KAgPuCl5 in C2/c
functional: r²SCAN+rVV10
saturation magnetisation μ_0M_s: 0.25 T

rhombohedral Gd6OsO12 in #148
functional: r²SCAN shifted to the HSE06 gap
refractive index in the long-wavelength limit: 2.23
electronic part of the relative permittivity (εel): 4.95
n(589 nm): 2.25
zero-frequency electronic birefringence Δn(0): 0.152
birefringence at 589 nm: 0.181
direct absorption onset at α = 1 μm⁻¹: 1.42 eV

CoBr2 in P-3m1, (10-10) surface, ending in Br over Co, from the bulk band edges
functional: r²SCAN+U+rVV10
valence band maximum below the vacuum level: 7.36 eV

monoclinic Ba2CoO4 in #14
functional: r²SCAN+U
mean Bader atomic volume of barium: 23.7 Å³
mean Bader atomic volume of cobalt: 8.8 Å³
mean Bader atomic volume of oxygen: 15.7 Å³

monoclinic silver(I,III) oxide in #14
functional: DFT-r2SCAN
electric field gradient Vzz at O: -10.0 ×10²¹ V/m²
asymmetry parameter of the electric field gradient at O: 0.31
O quadrupolar coupling magnitude: 6.22 MHz
highest-frequency O NQR line: 1.83 MHz

hexagonal UCuSn in #194
functional: DFT-r2SCAN
remark: metallic, and in good metals electrons carry most of the heat
B/G: 1.76
P-wave velocity VP: 3.63 km s⁻¹
transverse acoustic velocity: 2.06 km s⁻¹
average acoustic velocity: 2.29 km s⁻¹
θD: 241 K
minimum lattice thermal conductivity: 0.54 W/m·K

tetragonal RbPb2Nb3O10 in #123
functional: DFT-r2SCAN
formation energy per atom: -2.48 eV atom⁻¹

orthorhombic MgZn10Ga2 in #69
functional: DFT-r2SCAN
first-neighbor distance r(Zn–Zn): 2.55 angstrom
distance between the nearest zinc and gallium atoms: 2.60 angstrom
distance between the nearest magnesium and zinc atoms: 3.08 angstrom

layered hexagonal MgMoN2, holes
functional: r²SCAN+SOC
remark: The undoped crystal's own electrons and holes change the coefficient by 10 μV/K or more up to 10¹⁸ per cm³ at 900 K, and the second set's often at heavier doping and lower temperature too. Those values hang on the gap, and on giving electrons and holes the same relaxation time. r2SCAN usually makes a gap too narrow. HSE06 gives these bands a gap of 1.24 eV
thermopower S with 1e+18 carriers/cm³ at 300 K: 401 uV/K
thermopower S with 1e+19 carriers/cm³ at 300 K: 211 uV/K
thermopower S with 1e+20 carriers/cm³ at 300 K: 72 uV/K

tetragonal Au2InAlTe4(102) surface in #82, terminated by Au2InAlTe3 over Te, from the bulk band edges
functional: r²SCAN+rVV10
CBM depth below vacuum: 4.80 eV

NaInGe2Cl8 in P-1
functional: r²SCAN+rVV10
cell volume per atom: 26.2 Å³ per atom

tetragonal calcium carbide in #139
functional: r²SCANh
a-axis lattice constant: 3.868 angstrom
cell length c: 6.391 angstrom
lab value: a = 3.89, c = 6.38 Å

Ba2PuRuO6 in Fm-3m
functional: DFT-HSE06
theoretical band gap: 0.95 eV

monoclinic K3Os2P3 in #11
functional: DFT-r2SCAN
imaginary part of the dielectric constant due to interband transitions at 0.5 eV: 8.8
imaginary part of the dielectric constant due to interband transitions at 0.75 eV: 7.5
imaginary part of the dielectric constant due to interband transitions at 1 eV: 11
imaginary part of the dielectric constant due to interband transitions at 1.25 eV: 6.3
imaginary part of the dielectric constant due to interband transitions at 1.5 eV: 11
imaginary part of the dielectric constant due to interband transitions at 2 eV: 4.7

CsMg4Sb3 in P4/mmm
functional: DFT-HSE06
theoretical Eg^dir: 1.57 eV
theoretical SOC-corrected band gap: 1.25 eV
theoretical direct gap Eg,dir with spin-orbit coupling included: 1.37 eV

tetragonal pentatungsten trisilicide in #140
functional: DFT-r2SCAN
formation energy per atom: -0.16 eV atom⁻¹
lab value: formation enthalpy = -135.1 kJ/mol (tetragonal, 298 K)